When a (110) film of TiRuRhZn (about 8 Å thick) is calculated with DFT-HSE06, the calculated band gap Eg is 0.00 eV.
When trigonal ordered W0.25Mo0.75Te0.5Se0.5S in P3m1, No. 156 (at 600 K) is calculated with r2SCAN+rVV10, the phonon frequency below which 50% of the heat is carried for a grain size of 100 nm is 98 1/cm and the phonon frequency below which 90% of the heat is carried for a grain size of 100 nm is 150 1/cm.
We ran DFT-r2SCAN on orthorhombic La2PtCuZn4 in Amm2, No. 38 and found that its interband contribution to ε2 at 0.5 eV is 87, its interband contribution to ε2 at 0.75 eV is 47, its interband contribution to ε2 at 1 eV is 34, its interband contribution to ε2 at 1.25 eV is 26, its interband contribution to ε2 at 1.5 eV is 22 and its interband contribution to ε2 at 2 eV is 24.
We ran r2SCAN+rVV10 on C3H3CsN2O3S in P21/c and found that its principal EFG component Vzz at the Cs site is -3.68 ×10²¹ V/m², its asymmetry parameter η of the Cs EFG tensor is 0.93, its absolute value of the nuclear quadrupole coupling constant of cesium is 0.306 MHz, its Cs NQR frequency ν_NQR (highest line) is 0.059 MHz, its principal EFG component Vzz at the S site is -0.99 ×10²¹ V/m² and its asymmetry parameter η of the S EFG tensor is 0.58.
We ran DFT-r2SCAN on tetragonal Y2Rh3IrSi4 in P-4m2, No. 115 and found that its interband contribution to ε2 at 0.5 eV is 39, its interband contribution to ε2 at 0.75 eV is 35, its interband contribution to ε2 at 1 eV is 34, its interband contribution to ε2 at 1.25 eV is 23, its interband contribution to ε2 at 1.5 eV is 20 and its interband contribution to ε2 at 2 eV is 16.
When trigonal Sc2AlF9 in P-3m1, No. 164 is calculated with r2SCAN shifted to the HSE06 gap, the direct optical absorption onset E_onset at 1 μm⁻¹ is 9.18 eV, the calculated absorption onset relative to the band gap is 0.20 eV, the direct optical absorption onset E_onset at 10 μm⁻¹ is 9.35 eV, the α at 589 nm (direct transitions only) is 0.00 per μm and the ideal solar cell efficiency for a 0.5 μm thick absorber with direct absorption only is 0.0 %.
When Mg2InNbN4 in Pmn21 is calculated with DFT-r2SCAN, the main Raman peak position is 550 1/cm, the percent of the area under the Raman spectrum due to the strongest band is 24, the scattering efficiency of the most intense Raman band is 220 ×10⁻⁹ per cm per sr, the Raman efficiency summed over all modes is 940 ×10⁻⁹ per cm per sr and the average electronic dielectric constant is 5.45.
When holes in triclinic C4H14CaN2O7 in P-1, No. 2 is calculated with HSE06 + SOC, the Seebeck coefficient at 900 K and a carrier concentration of 1e+18 cm⁻³ is 770 uV/K, the Seebeck coefficient at 900 K and a carrier concentration of 1e+19 cm⁻³ is 571 uV/K, the Seebeck coefficient at 900 K and a carrier concentration of 1e+20 cm⁻³ is 372 uV/K and the Seebeck coefficient at 900 K and a carrier concentration of 1e+21 cm⁻³ is 173 uV/K.
When a Te-on-Se antisite in monoclinic Mg3Te2Se in Cc, No. 9 (in the growth that favours it most) is calculated with r2SCAN+rVV10 with HSE06 band edges, the ΔHf (EF = E_VBM + Eg/2) is 0.01 eV.
When orthorhombic Zr2Ag2Mg3Sn in Fmmm, No. 69 is calculated with r2SCAN+SOC, the N(E) within ~0.2 eV of EF is 0.567 states/eV per atom.
When a neutral Pd vacancy (site 3 of 5) in tetragonal Pd12CuSn3 in P4/mmm, No. 123 (32-atom cell, from the pure elements) is calculated with r2SCAN+SOC (remark: doubtful: it includes the strain energy of another functional's geometry), the formation energy is 1.01 eV.
When tetragonal SmRuAsO in P4/nmm, No. 129 is calculated with DFT-r2SCAN, the one-dimensional r.m.s. amplitude of vibration of samarium atoms at 0 K is 0.032 Å, the one-dimensional r.m.s. amplitude of vibration of ruthenium atoms at 0 K is 0.034 Å, the one-dimensional r.m.s. amplitude of vibration of arsenic atoms at 0 K is 0.037 Å and the one-dimensional r.m.s. amplitude of vibration of oxygen atoms at 0 K is 0.054 Å.
When a C-for-Sn substitution in orthorhombic Ba2Sn in Pnma, No. 62 is calculated with r2SCAN with HSE06 band edges, the (+/2+) charge transition level above the VBM is 0.12 eV, the (+/2+) charge transition level below the CBM is 0.25 eV, the (0/+) charge transition level above the VBM is 0.15 eV and the (0/+) charge transition level below the CBM is 0.22 eV.
We ran DFT-HSE06 on Mn3TeO6 in R-3 and found that its calculated band gap Eg is 2.51 eV. Experimentally, it has a band gap of 2.6 eV (powder, UV-vis diffuse reflectance).
When tetragonal YbRh2SiP in I4mm, No. 107 is calculated with DFT-r2SCAN, the reflectance at 450 nm is 41 %, the reflectance at 550 nm is 47 %, the reflectance at 633 nm is 55 % and the reflectance at 650 nm is 56 %.
When tetragonal HfMnPt2 in P4/mmm, No. 123 is calculated with DFT-r2SCAN, the volume per atom is 16.1 Å³ per atom.
We ran r2SCAN+rVV10 with dielectric-dependent hybrid r2SCAN band edges on a tetragonal ZnSiAs2(100)/cubic Ge(100) heterostructure, fit 3 (remark: this method missed its lab check) and found that its Ev(film) - Ev(substrate) is -0.46 eV and its Ec(film) - Ec(substrate) is 0.70 eV.
When tetragonal ordered CoGa0.5Al0.5 in P4/mmm, No. 123 is calculated with BEEF-vdW, the N(E) within ~0.2 eV of EF is 0.634 states/eV per atom, the average vF is 2.343 10⁵ m/s, the directionally averaged bare plasma frequency is 3.905 eV, the basal-plane Drude plasma energy ħω_p is 4.046 eV, the free-carrier plasma energy in the c direction is 3.607 eV and the directionally averaged resistivity–mean free path product is 16.03 10⁻¹⁶ Ω m².
We ran DFT-r2SCAN on triclinic Na4SnO4 in P-1, No. 2 and found that its principal EFG component Vzz at the Sn site is -5.96 ×10²¹ V/m² and its asymmetry parameter η of the Sn EFG tensor is 0.22.
When rhombohedral ordered Ga0.6Al0.4As0.8Sb0.2 in R3m, No. 160 is calculated with PET-OMat-S (machine-learned potential), the lowest zone-center optical phonon frequency (negative if imaginary) is 39.20 1/cm.
We ran DFT-r2SCAN on orthorhombic SrAg6Zn6 in Immm, No. 71 and found that its principal EFG component Vzz at the Sr site is -1.78 ×10²¹ V/m², its asymmetry parameter η of the Sr EFG tensor is 0.76, its absolute value of the nuclear quadrupole coupling constant of strontium is 13.1 MHz and its Sr NQR frequency ν_NQR (highest line) is 2.08 MHz.
We ran DFT-r2SCAN on hexagonal CaPd3Zn2 in P6/mmm, No. 191 and found that its absorption cross section per particle volume (C_abs/V) for a small sphere immersed in water, 400 to 700 nm is 22 μm²/μm³ and its absorption cross section per particle volume (C_abs/V) for a small sphere immersed in water, 700 to 1350 nm is 4.0 μm²/μm³.
When orthorhombic IrGe in Pnma, No. 62 is calculated with SOGGA, the N(E) within ~0.2 eV of EF is 0.559 states/eV per atom.
We ran r2SCAN+U on triclinic Mn7Sn(PO4)12 in P1, No. 1 and found that its mean Bader atomic volume of manganese is 6.5 Å3, its mean Bader atomic volume of tin is 9.4 Å3, its mean Bader atomic volume of phosphorus is 2.7 Å3 and its mean Bader atomic volume of oxygen is 14.5 Å3.